Fe$_{4}$CoPdMn$_{2}$ (I4/mmm) by GGA-PBEsol (remark: doubtful) => density of states within about 0.2 eV of the Fermi energy 1.179 states/eV per atom, near-E$_{F}$ spin polarization -1.03 %, highest spin moment of any atom 1.796 μB
orthorhombic LaFeO$_{3}$ (Pnma) by GGA-PBEsol => mean atomic volume 11.2 Å³ per atom [measured: volume 12.11 Å³/atom (diffraction)]
Co$_{2}$AlGe (Fm$\bar{3}$m) by r²SCAN => enthalpy of formation -0.31 eV atom⁻¹
Ag$_{3}$SbS$_{3}$ (P2$_{1}$2$_{1}$2$_{1}$) by r²SCAN => mean atomic volume 23.7 Å³ per atom [measured: Ag3SbS3 (R3c): volume 21.91 Å³/atom (diffraction)]
ScHf$_{3}$C$_{4}$ (P2/c) by r²SCAN => mean atomic volume 12.5 Å³ per atom
RbMnAs (P4/nmm) by r2SCAN+rVV10 => effective mass of conduction electrons within the a–b plane 0.29 m0, conduction-band effective mass along c 0.36 m0
SrCa$_{2}$FeH$_{8}$ (P$\bar{3}$m1), 57Fe Mössbauer spectrum by r²SCAN => Fe Mössbauer shift δ (w.r.t. alpha-Fe) -0.01 mm/s, quadrupole splitting (QS) at the Fe site 0.33 mm/s, EFG tensor eigenvalue V$_{zz}$ for Fe 1.97 ×10²¹ V/m², EFG asymmetry parameter η at the Fe site 0.00
C15H14N2OS2 (P-1) by r2SCAN+rVV10 => electron band mass 9.10 m0
GaAlBAs$_{3}$(100) surface (Imm2), 9.4-Å-thick slab by r²SCAN => surface ionisation energy 4.88 eV
V$_{3}$O$_{7}$ (I4/mmm) by r²SCAN (remark: the magnetic order is undecided) => highest magnetic moment on any atom 0.82 μB, μ_0M_s 0.10 T, magnitude of the spin polarization at the Fermi level 89 %, energy of the lowest non-ferromagnetic order relative to the ferromagnetic state 1 meV per magnetic atom
PtSiSb (Pbca) by r²SCAN => mean phonon frequency 199 1/cm, θ$_{D}$ (from mean phonon frequency) 382 K, largest phonon band gap 66 1/cm, zero-point energy 37.0 meV per atom, isochoric specific heat capacity (298 K) 0.198 J/(g K)
FeCo2Pt (I-4m2) by r2SCAN with spin–orbit coupling => orbital contribution to the Pt magnetic moment with spins oriented along the c axis 0.085 μB
cubic HoTe (100) on a SiO$_{2}$ (001) [P4$_{1}$2$_{1}$2] substrate by r2SCAN+rVV10 => shortest interfacial contact distance 2.00 Å
YPd7Te2 (I4/mmm) by r²SCAN => imaginary part of the interband dielectric function at 3 eV 11, imaginary part of the interband dielectric function at 5 eV 7.5
K$_{3}$CoH$_{6}$ (Pnma) by r²SCAN => calculated electronic band gap 2.46 eV
Mn5Co (Cmmm) by r²SCAN => average Bader volume of Mn 13.4 Å³, average Bader volume of Co 14.6 Å³
Rb2TlPbF6 (C2) by r²SCAN => enthalpy of formation -2.48 eV atom⁻¹
SrPtZn2 (Cmcm) by r²SCAN => L* (CIELAB colour) 82, CIELAB red-green coordinate a* 0.00, yellowness (b*) 10, chroma in the CIE L*a*b* colour space 10
Ta$_{2}$VPt (Ama2) by r²SCAN => EFG tensor eigenvalue V$_{zz}$ for V -1.31 ×10²¹ V/m², V quadrupolar coupling magnitude 1.65 MHz, max. NQR freq. (V) 0.354 MHz
AgInTeS (I2$_{1}$2$_{1}$2$_{1}$) by r2SCAN+rVV10 => mean Bader effective charge Q$_{B}$ of Ag 0.31 e, mean Bader effective charge Q$_{B}$ of In 1.07 e, mean Bader effective charge Q$_{B}$ of Te -0.49 e, mean Bader effective charge Q$_{B}$ of S -0.89 e
Ca6Se5 (C2/m) by HSE => calculated lowest direct bandgap 0.99 eV, calculated band gap including spin-orbit coupling 0.89 eV
PdInTeO6 (P42nm) by r²SCAN => μ_0M_s 0.11 T
ordered Sr$_{0.75}$Ca$_{0.25}$ (P4/mmm) by r²SCAN => energy of cohesion 1.85 eV atom⁻¹, density 2.36 g/cm3
Ag$_{3}$Sn$_{2}$Ge$_{3}$P$_{6}$ (I$\bar{4}$3m) by r²SCAN => mean linear expansion coefficient α at 100 K 7.6 ppm/K, mean linear expansion coefficient α at 200 K 10.3 ppm/K, mean linear expansion coefficient α at 300 K 11.2 ppm/K, mean linear expansion coefficient α at 400 K 11.6 ppm/K, mean linear expansion coefficient α at 500 K 11.8 ppm/K, mean linear expansion coefficient α at 700 K 11.9 ppm/K
GeS2F12 (Pnnm) by r2SCAN+rVV10 => Ge 4s orbital occupancy per atom 0.5, VBM-referenced center of mass of the occupied Ge 4s partial DOS -6.48 eV, Ge 4p orbital occupancy per atom 0.7, VBM-referenced center of mass of the occupied Ge 4p partial DOS -3.65 eV, S 3p orbital occupancy per atom 1.8, VBM-referenced center of mass of the occupied S 3p partial DOS -6.28 eV
zinc-blende BeSe, +2.4% biaxial (111) strain at constant perpendicular cell length by AM05 => strain energy E$_{s}$ 11.54 meV per atom, average of the two in-plane principal stresses (tension taken as positive) 4.295 GPa
VO (P4/nmm), sheared by +2.25% between the [100] and [001] axes by HSEsol => lowest ω$_{opt}$(Γ) (< 0 if imaginary) -142.2 1/cm
Zr$_{2}$TiN$_{3}$ (I4/mmm) by r²SCAN => elastic tensor component C$_{11}$ 485 GPa, elastic tensor component C$_{12}$ 200 GPa, elastic tensor component C$_{13}$ 122 GPa, elastic tensor component C$_{33}$ 500 GPa, elastic tensor component C$_{44}$ 132 GPa, elastic tensor component C$_{66}$ 218 GPa
KBaUCl6 (P-31c) by r2SCAN+U => U local moment 2.72 μB
Cs$_{2}$Na$_{2}$ZrTe$_{4}$ (C222) by r2SCAN+rVV10 => electron mass parallel to the a-axis 1.5 m0, effective electron mass in the b direction 2.8 m0, conduction-band effective mass along c 4.8 m0
Cu3GaO6 (P2/m) by r²SCAN => mean atomic volume 10.0 Å³ per atom
rhombohedral BiAlO3 (R3c) by r²SCAN => lowest ω$_{opt}$(Γ) (< 0 if imaginary) 76.86 1/cm, one-third of the trace of the high-frequency dielectric tensor 5.428, directionally averaged long-wavelength refractive index 2.330, linear birefringence (e-ray index minus o-ray index) -0.062